r2SCAN+U predicts that trigonal silver gallium chromium oxide (Ag2GaCrO4) (P-3m1) has an electron effective mass of 0.56 m0.
r²SCAN gives cubic sodium copper ruthenium oxide (NaCu3Ru4O12) (Im-3) (remark: metallic, and in good metals electrons carry most of the heat) a B/G ratio of 2.27, a speed of sound (longitudinal) of 7.50 km s⁻¹, a transverse elastic wave velocity v_t of 3.95 km s⁻¹, a v_m of 4.42 km s⁻¹, a Debye temp. of 610 K and a lower limit of lattice thermal conductivity of 1.8 W/m-K. As measured, it has a Debye temperature of 529 K (polycrystal, calorimetric, T³ term of the heat capacity).
r2SCAN+U gives orthorhombic lithium silver nickel fluoride (LiAgNiF4) (Imma) an E_above_hull of 66 meV/atom and a D_calc of 4.73 g/cm^3.
r2SCAN+rVV10 predicts that orthorhombic cesium manganese niobium selenide (Cs2MnNbSe4) (Fddd) has a magnetic moment per atom of 0.50 μ_B/atom.